Calculated properties

Sr3Y2Ge3O12 garnet | r2SCAN shifted to the HSE06 gap | static index of refraction (electronic only): 1.78 | high-frequency dielectric constant: 3.18 | refractive index at 589 nm: 1.81 | Vd: 51 | direct-transition absorption onset at α = 1 × 10⁴ cm⁻¹: 5.26 eV | calculated optical absorption onset relative to Eg: 0.21 eV
orthorhombic K3 O1 Rb3 Se2 in Fmm2 | r2SCAN | frequency of the lowest Γ-point optical mode (negative values denote imaginary frequencies): -28.65 cm^-1 | mean clamped-ion dielectric constant: 3.703 | static refractive index n(0) averaged over directions: 1.924
orthorhombic Ca2 Ga1 Pt2 in Immm | r2SCAN | imaginary part of the dielectric constant due to interband transitions at 3 eV: 8.6 | imaginary part of the dielectric constant due to interband transitions at 5 eV: 5.5
rhombohedral Cd1 In1 P1 S1 in R3m | r2SCAN+SOC | intrinsic conductivity normalised by the relaxation time τ at 600 K: 4.7e-05 ×10¹⁸ per Ω m s | intrinsic conductivity normalised by the relaxation time τ at 900 K: 0.0038 ×10¹⁸ per Ω m s
2D heterostructure calcium hydroxide/germanium selenide | r2SCAN+rVV10 with HSE06 band edges (remark: this method failed a lab check: barrier for holes) | Ev(bottom layer) - Ev(top layer): 1.25 eV
monoclinic Ag1 Se3 Sr1 Y1 in P2_1/m | r2SCAN+rVV10 | hull distance: 0.0 meV/atom | cohesive energy per atom: 4.69 eV per atom | mass density: 5.56 g/cc
monoclinic barium hexachloroplatinate in C2/c | r2SCAN+rVV10 | zz component of the Ba electric-field-gradient tensor in its principal axis system: -2.93 ×10²¹ V/m² | Ba quadrupolar asymmetry parameter ηQ: 0.38 | magnitude of CQ(Ba): 16.7 MHz | maximum barium nuclear quadrupole resonance (NQR) frequency: 8.57 MHz
Pd4Cu5Au in P4/mmm | r2SCAN | perceptual lightness L*: 82 | CIE a*: 1 | CIELAB b* (+ yellow, − blue): 5 | metric chroma C*ab: 5
orthorhombic Ba3 Pt1 S2 in Immm, for T = 600 K | r2SCAN+rVV10 | single-grain lattice thermal conductivity κl (a axis, 100 nm grain): 1.2 W m-1 K-1 | phonon thermal conductivity in the b direction inside one 100 nm grain: 1.5 W m-1 K-1 | κL ∥ c (within one 100 nm grain): 1.1 W m-1 K-1
rhombohedral N1 Ru1 V2 in R3m | r2SCAN | zz component of the Ru electric-field-gradient tensor in its principal axis system: -5.40 ×10²¹ V/m² | Ru quadrupolar asymmetry parameter ηQ: 0.00 | magnitude of CQ(Ru): 60.0 MHz | maximum ruthenium nuclear quadrupole resonance (NQR) frequency: 18.0 MHz | zz component of the N electric-field-gradient tensor in its principal axis system: 0.46 ×10²¹ V/m² | N quadrupolar asymmetry parameter ηQ: 0.00
non-crystalline Ge27As23Se31S19 | r2SCAN+rVV10 (remark: a learned potential made the glass) | ρ: 4.03 g/cc
tetragonal Ag2 Ca3 Sn1 in P4/mmm, using the Ca3Ag2Ga cell parameters | rMS-RPBEl | near-Fermi-level density of states (DOS, window half-width ≈ 0.2 eV): 0.510 states/eV per atom
La3Bi6SbAs2 in C2/m | LDA | enthalpy of formation: -0.57 eV per atom
scheelite lutetium orthovanadate, samarium substitutional on lutetium (Sm_{Lu}), in the growth limit that most favours this defect | r2SCAN with HSE06 band edges (remark: further charges may be stable) | formation energy in the 0 charge state with the Fermi level at the valence band maximum: 0.34 eV
swedenborgite (NaBe4SbO7) | r2SCAN | rms displacement of Na along c at 298 K: 0.132 Å | square root of the mean-square displacement (MSD) of Na along an axis normal to c at 298 K: 0.133 Å | rms displacement of Be along c at 298 K: 0.067 Å | square root of the mean-square displacement (MSD) of Be along an axis normal to c at 298 K: 0.066 Å | rms displacement of Sb along c at 298 K: 0.047 Å | square root of the mean-square displacement (MSD) of Sb along an axis normal to c at 298 K: 0.046 Å
CdCl2 in R-3m | r2SCAN+rVV10 | dν/dP of the highest-wavenumber mode: 11.1 cm-1/GPa | mode Grüneisen parameter γ of the highest optical phonon: 1.00 | lowest mode gamma of vibrations at 50 cm-1 or higher: 0.16 | bulk modulus: 21 GPa
delafossite copper scandium oxide in R-3m | PBEsol | average volume per atom: 12.8 Å³ per atom [experimental value: volume = 12.75 Å³/atom (diffraction)]
cubic Ge7 Ir3 in Im-3m, electron transport | HSE06+SOC | 900 K Seebeck coefficient when doped to 1e+18 carriers per cubic centimeter: 43 μV/K | 900 K Seebeck coefficient when doped to 1e+19 carriers per cubic centimeter: 42 μV/K | 900 K Seebeck coefficient when doped to 1e+20 carriers per cubic centimeter: 31 μV/K | 900 K Seebeck coefficient when doped to 1e+21 carriers per cubic centimeter: -53 μV/K
orthorhombic Pb1 S2 Sn1 in Amm2, +1% isotropic strain within the (001) plane | MS0 | orientationally averaged effective hole mass (harmonic average): 0.208 m₀
monoclinic Pt3 Ti2 in C2/m | MACE-MPA-0 (machine-learned potential) | frequency of the lowest Γ-point optical mode (negative values denote imaginary frequencies): 91.59 cm^-1
Al0.75Ga0.25As0.1875P0.625Sb0.1875/Si0.125Ge0.875 on GaAs(110) | HSE06+SOC | Ev(first layer) - Ev(second layer): -0.934 eV | calculated band gap of the first layer: 1.690 eV | calculated band gap of the second layer: 0.764 eV
cubic Cl6 Cs2 Ge1 Zn1 in Fm-3m | r2SCAN (remark: doubtful: the cell's symmetry or starting geometry may have kept it from a lower structure) | mean clamped-ion dielectric constant: 3.968
Na4CuAgP2 in C2/m | r2SCAN | m* of holes at 4° from the normal to (001): 0.41 m₀ | hole effective mass along [010]: 0.99 m₀ | effective hole mass along a direction 4° from the a axis: 1.5 m₀
orthorhombic Ag1 Mg6 Zn5 in Cmmm | r2SCAN | reflectance dip wavelength: 490 nm | reflectivity at the dip: 77 %
tetragonal Cu1 Li2 Se4 Ta1 in P-42m | HSE06 | calculated band gap Eg: 2.85 eV
monoclinic Ir2 Na2 S6 Sn1 in C2/m | r2SCAN | zz component of the Na electric-field-gradient tensor in its principal axis system: -0.35 ×10²¹ V/m² | Na quadrupolar asymmetry parameter ηQ: 0.59 | magnitude of CQ(Na): 0.873 MHz | maximum sodium nuclear quadrupole resonance (NQR) frequency: 0.461 MHz | zz component of the Sn electric-field-gradient tensor in its principal axis system: 9.81 ×10²¹ V/m² | Sn quadrupolar asymmetry parameter ηQ: 0.43
RhPt3 in P4/mmm | r2SCAN | density of states at the Fermi level: 1.19 per eV per atom
orthorhombic In1 P3 Si1 in Pnma, mobile holes (h⁺) | HSE06+SOC | 600 K Seebeck coefficient when doped to 1e+18 carriers per cubic centimeter: 365 μV/K | 600 K Seebeck coefficient when doped to 1e+19 carriers per cubic centimeter: 338 μV/K | 600 K Seebeck coefficient when doped to 1e+20 carriers per cubic centimeter: 152 μV/K
tetragonal Cl10 N1 Rb3 Re2 in I4/mmm | r2SCAN+rVV10 | mean net atomic charge of Rb from Bader analysis: 0.88 e | mean net atomic charge of Re from Bader analysis: 2.04 e | mean net atomic charge of N from Bader analysis: -0.89 e | mean net atomic charge of Cl from Bader analysis: -0.58 e
monoclinic Ag1 Ba2 Cu3 O4 in C2/m, external pressure of 1.5 GPa | r2SCAN | frequency of the lowest Γ-point optical mode (negative values denote imaginary frequencies): 24.71 cm^-1
orthorhombic Hf1 Y1 Zr2 in Cmmm | HSE12s | near-Fermi-level density of states (DOS, window half-width ≈ 0.2 eV): 1.271 states/eV per atom | avg. Fermi velocity vF: 3.872 10⁵ m/s
Sc3Ni2Ga in P4/mmm, (110) surface, 9.0 Å film | LDA | work function Φ: 3.74 eV